1. SrFeF4 [I4/mcm, tetragonal]: r2SCAN+U mean atomic volume 14.7 Å^3/atom
2. FeGa2Se4 [I-42m, tetragonal]: PET-OMat-S (machine-learned potential) mean atomic volume 24.9 Å^3/atom
3. La4AsP3 [Pm-3m, cubic]: r2SCAN+rVV10 mean atomic volume 28.1 Å^3/atom
4. AgHg2GaS4 [I-42m, tetragonal]: PBEsol mean atomic volume 23.2 Å^3/atom
5. RbK2H3 [P-3m1, trigonal]: r2SCAN mean atomic volume 24.1 Å^3/atom
6. GaAl4P5 [I-4, tetragonal], under biaxial strain of +1% in the (110) plane: r2SCAN mean atomic volume 20.8 Å^3/atom
7. CaSrSc4O8 [P-31m]: r2SCAN mean atomic volume 16.4 Å^3/atom
8. LaGaSi [I41md, tetragonal]: r2SCAN mean atomic volume 22.4 Å^3/atom
9. VRh [Pm-3m, cubic]: PET-OMat-S (machine-learned potential) mean atomic volume 14.1 Å^3/atom; vs observed: VRh (P4/mmm): volume 13.58 Å³/atom (diffraction)
10. Ba2Zn2ClF7 [P21/m, monoclinic]: r2SCAN mean atomic volume 15.8 Å^3/atom; vs observed: volume 15.92 Å³/atom (diffraction)
11. V7Tc7Ni3Al4B14 [Amm2, orthorhombic]: r2SCAN mean atomic volume 9.9 Å^3/atom
12. NiTiO3 [P1]: r2SCAN+U mean atomic volume 10.1 Å^3/atom; vs observed: NiTiO3 (R-3): volume 10.08 Å³/atom (diffraction)
13. Pb5Bi2S8 [P-3m1]: r2SCAN+rVV10 mean atomic volume 26.1 Å^3/atom
14. MgInF5 [C2/c]: r2SCAN+rVV10 mean atomic volume 12.9 Å^3/atom
15. CsCl-type InBi: r2SCAN mean atomic volume 29.1 Å^3/atom; vs observed: InBi (P4/nmm): volume 29.88 Å³/atom (diffraction)
16. Hf3Fe2Zn [P4/mmm]: r2SCAN mean atomic volume 16.4 Å^3/atom